At the DFT (r2SCAN) level, CaRh$_{4}$Ga$_{8}$ (I4/mmm, #139) shows an energy above hull of 66 meV/atom, a cohesive energy of 4.17 eV/atom, a states at Fermi level of 0.32 per eV per atom, an unenhanced Sommerfeld coefficient of 9.9 mJ/(mol K²) and a density of 8.19 g/cm³.
According to r²SCAN+rVV10, Ca$_{4}$AuBiO (I4mm, #107) has an energy above hull of 91 meV/atom, a cohesive energy of 4.09 eV/atom, a states at Fermi level of 0.24 per eV per atom, an unenhanced Sommerfeld coefficient of 3.92 mJ/(mol K²), a density of 5.53 g/cm³ and a formation energy with spin-orbit coupling of -1.509 eV/atom.
At the DFT (r2SCAN) level, MnCo$_{3}$H$_{4}$ (Pm$\bar{3}$m, #221) shows an energy above hull of 50 meV/atom, a cohesive energy of 3.35 eV/atom, a states at Fermi level of 0.24 per eV per atom, an unenhanced Sommerfeld coefficient of 4.56 mJ/(mol K²) and a density of 7.54 g/cm³.
According to DFT (r2SCAN), Li$_{6}$CdPb (R$\bar{3}$m, #166) has an energy above hull of 19 meV/atom, a cohesive energy of 1.96 eV/atom, a states at Fermi level of 0.33 per eV per atom, an unenhanced Sommerfeld coefficient of 6.24 mJ/(mol K²), a density of 4.07 g/cm³ and a formation energy with spin-orbit coupling of -0.296 eV/atom.
According to DFT (r2SCAN), YBi$_{2}$O$_{4}$Te (P4/mmm, #123) has an energy above hull of 6 meV/atom, a cohesive energy of 4.72 eV/atom, a states at Fermi level of 0.13 per eV per atom, an unenhanced Sommerfeld coefficient of 2.40 mJ/(mol K²), a density of 7.69 g/cm³ and a formation energy with spin-orbit coupling of -1.829 eV/atom.
According to DFT (r2SCAN), CoIrPt$_{2}$ (R3m, #160) has an energy above hull of 111 meV/atom, a cohesive energy of 5.81 eV/atom, a states at Fermi level of 1.20 per eV per atom, an unenhanced Sommerfeld coefficient of 11.28 mJ/(mol K²), a density of 18.86 g/cm³ and a formation energy with spin-orbit coupling of -0.001 eV/atom.
According to DFT (r2SCAN), La$_{2}$InSi$_{2}$ (P4/mbm, #127) has an energy above hull of 16 meV/atom, a cohesive energy of 4.67 eV/atom, a states at Fermi level of 0.45 per eV per atom, an unenhanced Sommerfeld coefficient of 5.30 mJ/(mol K²) and a density of 5.82 g/cm³.
According to DFT (r2SCAN), Ho$_{2}$Mo$_{3}$Si$_{4}$ (P2$_{1}$/c, #14) has an energy above hull of 6 meV/atom, a states at Fermi level of 0.32 per eV per atom, an unenhanced Sommerfeld coefficient of 6.66 mJ/(mol K²) and a density of 8.13 g/cm³.
According to DFT (r2SCAN), β-HfNi$_{3}$ (P6$_{3}$/mmc, #194) has an energy above hull of 0.0 meV/atom, a cohesive energy of 5.58 eV/atom, a states at Fermi level of 0.24 per eV per atom, an unenhanced Sommerfeld coefficient of 2.24 mJ/(mol K²), a density of 11.7 g/cm³ and a formation energy with spin-orbit coupling of -0.506 eV/atom. Measurements on it find a formation enthalpy of -200 kJ/mol.
At the DFT (r2SCAN) level, MgAgZn$_{3}$ (P2$_{1}$/m, #11) shows an energy above hull of 56 meV/atom, a cohesive energy of 1.87 eV/atom, a states at Fermi level of 0.29 per eV per atom, an unenhanced Sommerfeld coefficient of 3.40 mJ/(mol K²) and a density of 6.68 g/cm³.
At the DFT (r2SCAN) level, Sc$_{4}$MgZnGa$_{2}$ (R$\bar{3}$m, #166) shows an energy above hull of 27 meV/atom, a cohesive energy of 3.60 eV/atom, a states at Fermi level of 0.65 per eV per atom, an unenhanced Sommerfeld coefficient of 12.24 mJ/(mol K²) and a density of 4.40 g/cm³.
At the DFT (r2SCAN) level, LaZn$_{3}$In (Cmme, #67) shows an energy above hull of 1 meV/atom, a cohesive energy of 2.59 eV/atom, a states at Fermi level of 0.42 per eV per atom, an unenhanced Sommerfeld coefficient of 4.90 mJ/(mol K²) and a density of 7.12 g/cm³.
At the DFT (r2SCAN) level, Nb$_{2}$VPd$_{9}$ (P4/mmm, #123) shows an energy above hull of 41 meV/atom, a cohesive energy of 4.88 eV/atom, a states at Fermi level of 0.23 per eV per atom, an unenhanced Sommerfeld coefficient of 6.6 mJ/(mol K²) and a density of 10.88 g/cm³.
At the DFT (r2SCAN) level, BaSrCa$_{2}$Au (P4/mmm, #123) shows an energy above hull of 38 meV/atom, a cohesive energy of 2.64 eV/atom, a states at Fermi level of 0.73 per eV per atom, an unenhanced Sommerfeld coefficient of 8.60 mJ/(mol K²), a density of 3.82 g/cm³ and a formation energy with spin-orbit coupling of -0.365 eV/atom.
According to DFT (r2SCAN), CaGa2Al6 (P4/mmm) has an energy above hull of 48 meV/atom, a cohesive energy of 3.43 eV/atom, a states at Fermi level of 0.34 per eV per atom, an unenhanced Sommerfeld coefficient of 7.20 mJ/(mol K²) and a density of 3.50 g/cm³.
According to DFT (r2SCAN), Pd$_{15}$AgBi$_{4}$ (P4/mmm, #123) has an energy above hull of 6 meV/atom, a cohesive energy of 3.88 eV/atom, a states at Fermi level of 0.31 per eV per atom, an unenhanced Sommerfeld coefficient of 14.4 mJ/(mol K²), a density of 12.49 g/cm³ and a formation energy with spin-orbit coupling of -0.159 eV/atom.
At the DFT (r2SCAN) level, Y$_{2}$MgNi$_{4}$Ga$_{3}$ (P$\bar{4}$m2, #115) shows an energy above hull of 50 meV/atom, a cohesive energy of 4.21 eV/atom, a states at Fermi level of 0.59 per eV per atom, an unenhanced Sommerfeld coefficient of 13.9 mJ/(mol K²) and a density of 6.52 g/cm³.
According to DFT (r2SCAN), RhAu$_{2}$Sn$_{4}$ (C2/m, #12) has an energy above hull of 13 meV/atom, a cohesive energy of 3.85 eV/atom, a states at Fermi level of 0.36 per eV per atom, an unenhanced Sommerfeld coefficient of 5.88 mJ/(mol K²), a density of 10.22 g/cm³ and a formation energy with spin-orbit coupling of -0.243 eV/atom.
According to DFT (r2SCAN), niobium diantimonide (NbSb$_{2}$) (C2/m, #12) has an energy above hull of 0.0 meV/atom, a cohesive energy of 4.16 eV/atom, a states at Fermi level of 0.12 per eV per atom, an unenhanced Sommerfeld coefficient of 0.84 mJ/(mol K²), a density of 8.13 g/cm³ and a formation energy with spin-orbit coupling of -0.319 eV/atom. As measured, it has a density of 8.22 g/cm³ (monoclinic).
According to DFT (r2SCAN), Sc$_{4}$Ru$_{2}$In$_{5}$ (P2/m, #10) has an energy above hull of 32 meV/atom, a cohesive energy of 4.20 eV/atom, a states at Fermi level of 0.62 per eV per atom, an unenhanced Sommerfeld coefficient of 15.9 mJ/(mol K²) and a density of 6.83 g/cm³.
According to DFT (r2SCAN), VW (P4/nmm, #129) has an energy above hull of 19 meV/atom, a cohesive energy of 6.38 eV/atom, a states at Fermi level of 0.90 per eV per atom, an unenhanced Sommerfeld coefficient of 4.24 mJ/(mol K²), a density of 13.4 g/cm³ and a formation energy with spin-orbit coupling of -0.053 eV/atom.
At the r²SCAN+rVV10 level, SrCaBi$_{3}$ (Pnna, #52) shows an energy above hull of 2 meV/atom, a cohesive energy of 3.17 eV/atom, a states at Fermi level of 0.25 per eV per atom, an unenhanced Sommerfeld coefficient of 3.00 mJ/(mol K²), a density of 7.55 g/cm³ and a formation energy with spin-orbit coupling of -0.795 eV/atom.
According to DFT (r2SCAN), BaCa$_{2}$Ag (Immm, #71) has an energy above hull of 62 meV/atom, a cohesive energy of 2.38 eV/atom, a states at Fermi level of 0.92 per eV per atom, an unenhanced Sommerfeld coefficient of 8.72 mJ/(mol K²) and a density of 3.50 g/cm³.
At the DFT (r2SCAN) level, TiMn$_{3}$P$_{2}$ (C2/m, #12) shows an energy above hull of 165 meV/atom, a cohesive energy of 4.17 eV/atom, a states at Fermi level of 0.44 per eV per atom, an unenhanced Sommerfeld coefficient of 6.18 mJ/(mol K²) and a density of 5.88 g/cm³.